## CoAm2O4 [P-1, No. 2]
r²SCAN+U results
states at the Fermi level per eV per atom of its element (Co 3d): 0.11
states at the Fermi level per eV per atom of its element (Am 6d): 0.047
states at the Fermi level per eV per atom of its element (Am 5f): 1.07
states at the Fermi level per eV per atom of its element (O 2p): 0.094

## Na3Fe(CO3)(PO4) [P21/m], (100) surface, ending in O over O and NaFeO2, from the bulk band edges
HSE06 results
surface ionization energy: 5.24 eV

## fluorite-type PtGa2 [Fm-3m, No. 225]
r2SCAN results
interband ε2 (3 eV): 6.3
interband ε2 (5 eV): 3.7

## ScCo3B2 [P6/mmm, No. 191]
r2SCAN results
plasma frequency: 3.06 eV
rms Fermi velocity: 3.27 ×10⁵ m/s
resistivity times mean free path: 18.8 ×10⁻¹⁶ Ω m²
lowest plasma frequency: 2.07 eV
highest plasma frequency: 4.43 eV
resistivity times mean free path along best axis: 9.67 ×10⁻¹⁶ Ω m²

## Al0.875Ga0.125P0.8125Sb0.1875/Al0.5Ga0.5P on GaP(001)
HSE06 + spin-orbit coupling results
electron barrier from the first layer into the second: 0.320 eV
hole barrier from the first layer into the second: 0.518 eV
calculated first layer's gap: 1.375 eV
calculated second layer's gap: 2.213 eV

## ScInW2O8 [P-3m1, No. 164]
r²SCAN+U results
energy above hull: 103 meV/atom
density: 5.05 g/cm³

## BiScOsO6 [P-31c, No. 163], osmium-189 Mössbauer spectra
r2SCAN results
isomer shift against a source of ¹⁸⁹Ir (Os): -0.76 mm/s

## CdZnSe2 [P3m1, No. 156]
r²SCAN+rVV10 shifted to the HSE06 gap results
refractive index at long wavelengths: 2.47
electronic permittivity: 6.12
refractive index at 589 nm: 2.72
birefringence at long wavelengths: 0.045
birefringence at 589 nm: 0.158
onset of direct absorption at 1 per μm: 1.82 eV

## Ca3YZn4 [P4/mmm, No. 123], compare: mixture
LDA against the same mixture relaxed again results
energy in LDA above the mixture of its competing phases: 13 meV per atom

## chalcopyrite AgAlSe2, uniaxial strain ε = +0.5% along [001]
HSE03 results
calculated band gap: 2.12 eV
measured: unstrained AgAlSe2 (I-42d): band gap = 2.55 eV

## Zr3Ni4Si2 [P-62m, No. 189]
r2SCAN results
plasma frequency: 3.15 eV
rms Fermi velocity: 2.51 ×10⁵ m/s
resistivity times mean free path: 13.2 ×10⁻¹⁶ Ω m²
lowest plasma frequency: 2.16 eV
highest plasma frequency: 4.52 eV
resistivity times mean free path along best axis: 6.35 ×10⁻¹⁶ Ω m²

## Ca3SnTe4 [Cmcm]
HSE06 results
calculated least direct gap: 0.64 eV